Crystal	Space group	Case	Functional	Remark	Result	experiment
ZnGe2As3	Cc	-	r2SCAN meta-GGA	-	DOS at E_F 0.33 per eV per atom	-
Pnnm RuSb₂ (010) on a P6₃/mmc ScAl₃C₃ (0001) substrate	-	-	r2SCAN+rVV10	-	work of separation W_sep 2.37 J m-2; d_min (film–substrate) 2.24 angstrom; interfacial dipole shift 2.91 eV	-
ZnCo₂Se₄	Fd3̄m	temperature: 600, bands: hse06, carriers: electrons, doping: 19	perturbation theory (r2SCAN)	-	electronic relative permittivity ε_el provided to AMSET 14.7	-
SrCoAs₂O₇	P2₁/c	-	r2SCAN+U	-	electron density-of-states effective mass 0.50 m0; effective density of states in the conduction band at 300 K 8.8e+18 per cm³; energy separation to the next conduction band of the same spin 0.39 eV; m_h* 42 m0; effective hole mass for density of states calculations 14 m0; valence band effective density of states N_v at 300 K 1.4e+21 per cm³	-
Ti3B4	Immm	-	HSE06+SOC	-	ratio of a-axis electrical conductivity to relaxation time at 300 K without doping 710 ×10¹⁸ per Ω m s; ratio of a-axis electrical conductivity to relaxation time at 600 K without doping 700 ×10¹⁸ per Ω m s; ratio of a-axis electrical conductivity to relaxation time at 900 K without doping 700 ×10¹⁸ per Ω m s; undoped conductivity σ along lattice vector b divided by scattering time τ at 300 K 290 ×10¹⁸ per Ω m s; undoped conductivity σ along lattice vector b divided by scattering time τ at 600 K 300 ×10¹⁸ per Ω m s; undoped conductivity σ along lattice vector b divided by scattering time τ at 900 K 300 ×10¹⁸ per Ω m s	-
Ba₃LaInO₆	R3̄c	at 600 K	r2SCAN meta-GGA	-	κ_lat 1.9 W m⁻¹ K⁻¹; isotopically pure lattice thermal conductivity 1.9 W m⁻¹ K⁻¹; lattice contribution to the thermal conductivity with 100 nm grains 1.6 W m⁻¹ K⁻¹; lattice contribution to the thermal diffusivity 0.84 mm²/s; isochoric volumetric heat capacity 2.26 MJ/(m³ K); heat-capacity-weighted anharmonic phonon linewidth as a percentage of frequency 7.2	-
Al2Sn4O11	P-1	-	SCAN+rVV10	doubtful	directionally averaged hole effective mass (harmonic mean) 4.426 m0	-
YMg4Zn2	Cmmm	-	r2SCAN meta-GGA	-	Y 4d partial density of states at the Fermi level per eV per Y atom 1.09; Zn 3d partial density of states at the Fermi level per eV per Zn atom 0.008	-
hcp cadmium	-	-	r2SCAN+rVV10	-	formation energy from the elements 0.00 eV atom⁻¹	Cd (α): formation enthalpy = -0.14 kcal/mol (298 K, relative to γ-Cd)
ordered Zn₀.₇₅Cd₀.₂₅Se	Amm2	-	Stillinger-Weber (force field)	-	minimum optical phonon frequency ω_min at the Γ point (imaginary modes negative) 32.77 1/cm	-
AgCu₂GeSe₄	I4̄2m	-	r2SCAN meta-GGA	-	bulk elastic modulus 66 GPa	-
BaLaAuTe₂Se	Cmcm	-	HSE06+SOC	-	ratio of a-axis electrical conductivity to relaxation time at 600 K without doping 1.3e-05 ×10¹⁸ per Ω m s; ratio of a-axis electrical conductivity to relaxation time at 900 K without doping 0.0019 ×10¹⁸ per Ω m s; undoped conductivity σ along lattice vector b divided by scattering time τ at 600 K 6.5e-06 ×10¹⁸ per Ω m s; undoped conductivity σ along lattice vector b divided by scattering time τ at 900 K 0.0010 ×10¹⁸ per Ω m s; undoped electrical conductivity over relaxation time along the c axis at 600 K 4.4e-06 ×10¹⁸ per Ω m s; undoped electrical conductivity over relaxation time along the c axis at 900 K 0.00064 ×10¹⁸ per Ω m s	-
Ba₇Bi₄O	C2/m	CB electrons	r2SCAN+SOC	The undoped crystal's own electrons and holes change the coefficient by 10 μV/K or more up to 10¹⁸ per cm³ at 900 K, and the second set's often at heavier doping and lower temperature too. Those values hang on the gap, and on giving electrons and holes the same relaxation time. r2SCAN usually makes a gap too narrow. HSE06 gives these bands a gap of 1.09 eV	thermopower S with 1e+18 carriers/cm³ at 600 K -671 μV/K; thermopower S with 1e+19 carriers/cm³ at 600 K -474 μV/K; thermopower S with 1e+20 carriers/cm³ at 600 K -278 μV/K; thermopower S with 1e+21 carriers/cm³ at 600 K -89 μV/K	-
HfIrCoIn	Imm2	-	HSE06 hybrid DFT	-	computed energy gap 0.00 eV	-
Co₂PdPtGe₂	P4mm	-	r2SCAN meta-GGA	-	density of states at the Fermi energy including spin-orbit interaction 0.28 per eV per atom	-
Sb₂S₂Te	R3m	atomically thin sheet, 2 layers	r2SCAN+D3(BJ)	-	cleavage energy 0.41 J m-2	-
La₂PdCu₃	Fmmm	-	r2SCAN meta-GGA	-	cell parameter a 7.742 angstrom; unit-cell edge length b 8.683 angstrom; unit-cell edge length c 15.06 angstrom	-
HfZrCuNiSn₄	Pmm2	on the lattice of HfZrCuAgSn4	DFT-LDA	-	density of electronic states g(E) within roughly 0.2 eV on either side of the Fermi level 0.640 states/eV per atom	-
Rb₄La₃SbS₈	R3̄m	-	r2SCAN+rVV10	-	ΔE(VB1–VB2) 0.67 eV	-
TlInCl₂F₄	C2/m	-	DFT (PBEsol)	doubtful	total (electronic + ionic) dielectric constant 9.7	-
α-tantalum hemicarbide	P3̄m1	-	r2SCAN+SOC	The undoped crystal's own electrons and holes change the coefficient by 10 μV/K or more up to 10²¹ per cm³ at 300 K, up to 10²¹ at 600 K and up to 10²¹ at 900 K, and the second set's often at heavier doping and lower temperature too. Those values, of which some even have their sign reversed, hang on the overlap, and on giving electrons and holes the same relaxation time. r2SCAN can close a real gap. HSE06 gives these bands no gap	undoped a-axis Seebeck coefficient at 300 K -27 μV/K; undoped a-axis Seebeck coefficient at 600 K -51 μV/K; undoped a-axis Seebeck coefficient at 900 K -67 μV/K; thermoelectric power of the undoped crystal parallel to the c axis at 300 K -26 μV/K; thermoelectric power of the undoped crystal parallel to the c axis at 600 K -50 μV/K; thermoelectric power of the undoped crystal parallel to the c axis at 900 K -67 μV/K	-
W₄FeIr₅	P4/mmm	-	r2SCAN meta-GGA	metallic, and in good metals electrons carry most of the heat	ratio of bulk modulus to shear modulus 1.77; compressional wave velocity 5.43 km s⁻¹; shear sound velocity 3.08 km s⁻¹; average elastic wave velocity v_m 3.42 km s⁻¹; Debye temperature T_D 417 K; minimum lattice thermal conductivity 1.1 W m⁻¹ K⁻¹	-
Te₂Se	R3m	+2.4% biaxial strain in the (0001) plane	HSE06+D3(BJ)	-	computed energy gap 0.48 eV	-
half-Heusler ZrNiSn	F-43m	-	r2SCAN+D3	-	cell parameter a 6.085 angstrom	a = 6.121 Å (powder XRD)
ε-FeSi	P213	-	vdW-DF-cx	-	computed minimum direct band gap 0.18 eV	smallest direct gap = 0.07 eV (cubic FeSi (B20), single crystal, 7 K, spectroscopic ellipsometry)
TaRuSb	F-43m	holes	HSE06+SOC	-	maximum PF/τ at 300 K with a Seebeck coefficient of at least 100 μV/K in magnitude 23 ×10¹⁰ W/(m K² s)	-
La₅Ag₂N₂	Ima2	-	r2SCAN+rVV10	-	bulk resistivity times mean free path along the axis where the product is largest 52.1 ×10⁻¹⁶ Ω m²	-
FePt₄Ag	P4/mmm	-	r2SCAN meta-GGA	-	real part of the dielectric constant at a wavelength of 633 nm -14; imaginary relative permittivity (2nk) at 633 nm 24	-
Rh₃Ga₂Al	P4/mmm	-	r2SCAN meta-GGA	-	volume per atom 13.4 A^3/atom	-
LiK2AlCl6	Fm-3m	-	r2SCAN meta-GGA	-	volume per atom 23.0 A^3/atom	-
TlICl	I4/mmm	-	r2SCAN shifted to the HSE06 gap+SOC	-	computed onset energy in excess of the band gap E_g 0.20 eV; absorption threshold for vertical transitions at α = 10 μm⁻¹ 2.95 eV; direct optical absorption coefficient α at λ = 589 nm 0.00 per μm; ideal PCE at 0.5 μm absorber thickness (direct transitions only) 13.5 %	-
ordered BaSe₀.₅S₀.₅	R3̄m	Hᵢ defect	DD-RSH-CAM	-	transition level ε(+1/-1) measured from the VBM 2.41 eV; transition level ε(+1/-1) measured down from the CBM 1.18 eV	-